Simulation summary

1. B2NAs (P-4m2), -1.5% uniaxial strain along [110]: GFN1-xTB (tight binding) atomic volume 9 Å³ per atom
2. orthorhombic K2CuBr3 (#62): r²SCAN+rVV10 formation energy per atom -1.4 eV atom⁻¹
3. monoclinic BaCo2(PO4)2 (#14): r²SCAN+U magnetic moment per atom 0.0 μB/atom
4. orthorhombic chromium vanadate (CrVO4) (#65): r2SCAN meta-GGA site magnetic moment (max.) 2.08 μB, saturation magnetization 0.61 T, abs(P(EF)) 100 %, energetic preference for ferromagnetism over the lowest-lying alternative ordering 20 meV per magnetic atom [observed: CrVO4 (CrVO4 type, Cmcm): ordered moment = 2.1 μB (for Cr, neutron diffraction)]
5. SrGa4 (I4/mmm): r²SCAN, from the optical spectrum Drude plasma energy ħω_p 4.84 eV
6. trigonal La2MgSi2Te2 (#164): phonons alone in PBEsol, at 300 K electron mean free path at room temperature 9.5 nm
7. MgCuSn (F-43m): DFT (PBEsol) logarithmically averaged phonon energy ħω_log 15.4 meV, electron–phonon coupling constant times mean square phonon energy 91 meV²
8. trigonal SrCdBiH (#156): r2SCAN meta-GGA magnetic moment per atom 0.0 μB/atom
9. tetragonal LiMg2InTe4 (#121): r²SCAN+rVV10 atomic volume 33 Å³ per atom
10. orthorhombic CsCuCd2Te3 (#40): r²SCAN+rVV10 min. optical phonon freq. 21 cm⁻¹, top of the phonon spectrum at Γ with the LO–TO correction applied 191 cm⁻¹, Cs vibrational wavenumber (in phase with its own images) 33 cm⁻¹
11. LaIrSi2 (Cmcm): PBEsol with the coupling to phonons linear specific heat coefficient 6.97 mJ/(mol K²)
12. CsCaBi (Pnma): r2SCAN meta-GGA density 5.04 g/cc, E_compound − E_competing phases 67 meV atom⁻¹, atomisation energy per atom 2.54 eV atom⁻¹
13. rhombohedral silver tantalate (AgTaO3) (#167): DFT (PBEsol) average high-frequency dielectric constant 7.008, long-wavelength refractive index n∞ averaged over polarisation directions 2.647
14. triclinic OH2SeCl2 (#1): r²SCAN+D4 phonon frequency with the largest IR intensity 3572 cm⁻¹, IIR of the most intense line 1421 km/mol per formula unit, volume-normalized sum of all IR mode intensities 30.27 km/mol per Å³, highest zone-centre vibrational wavenumber excluding the longitudinal-optical (LO) shift 3652 cm⁻¹
15. Mn2SeS (P-6m2): HSE06 hybrid DFT calculated smallest direct band-gap energy Eg,dir 2.84 eV, density 4.86 g/cc
16. trigonal BaCd2P2 (#164): r²SCAN+rVV10 formation energy per atom -0.8 eV atom⁻¹
17. trigonal K2MgSnI6 (#149): r²SCAN+rVV10 static dielectric constant 9
18. RaCuN (P42/mmc): HSE06 hybrid DFT calculated band gap 0.0 eV
19. Ho2Pd2Cd (P4/mbm): r2SCAN meta-GGA density 10.14 g/cc, E_compound − E_competing phases -17 meV atom⁻¹, density of states at the Fermi level 0.66 per eV per atom
20. orthorhombic zinc arsenide (Zn3As2) (#41): HSE06 hybrid DFT formation energy per atom -0.2 eV atom⁻¹ [observed: Zn3As2 (I41/acd): formation enthalpy = -136.4 kJ/mol (emf of a molten-salt cell)]
21. cubic barium bismuthate (BaBiO3) (#221): DFT (PBE) formation energy per atom -1.8 eV atom⁻¹
22. orthorhombic Ta3Te2 (#67): r²SCAN+rVV10 atomic volume 30 Å³ per atom
23. trigonal CdSnSeTe (#156), using the CdZnSeTe cell parameters: DFT (PBEsol) average DOS within approximately ±0.2 eV of the Fermi level 0.208 states/eV per atom, Fermi-surface average of vF 5.454 10⁵ m/s
24. cubic WRuSi (#216): DFT-LDA lowest optical phonon frequency at Γ (imaginary shown as negative) 218.0 cm⁻¹
25. rhombohedral CsLaS2 (#166): HSE06 hybrid DFT formation energy per atom -2.1 eV atom⁻¹
26. CsKCrI4 (P-4n2): r2SCAN meta-GGA density 3.51 g/cc, E_compound − E_competing phases 73 meV atom⁻¹, atomisation energy per atom 2.64 eV atom⁻¹
27. NbOF3 (R32): r²SCAN+rVV10 atomic volume 17 Å³ per atom
28. α-sodium aluminate, +1% [1-100] uniaxial strain: r2SCAN meta-GGA static dielectric constant 8
29. tetragonal Sc2AlN3 (#139), +4.5% [001] uniaxial strain: DFT (PBEsol) a 3.064 Å, lattice parameter c 13.54 Å, density 4.151 g/cc, average nearest-neighbor distance 2.165 Å, d_min(Sc–first shell) 2.167 Å, longest Sc–neighbour distance in the first coordination sphere 2.421 Å
30. trigonal CaMg2As2 (#164), using the CaMg2Sb2 cell parameters: DFT (PBEsol) hole conductivity effective mass (directional harmonic mean) 0.177 m₀
31. orthorhombic BaCdZnO3 (#59): r2SCAN meta-GGA calculated smallest direct band-gap energy Eg,dir 1.68 eV
32. Na-doped CuGaO2 (10^20.68 cm⁻³) grown at 1100 °C with an anion share of 1 and a Cu share of 0.5: r²SCAN solute supersaturation Δμ 0.0598 eV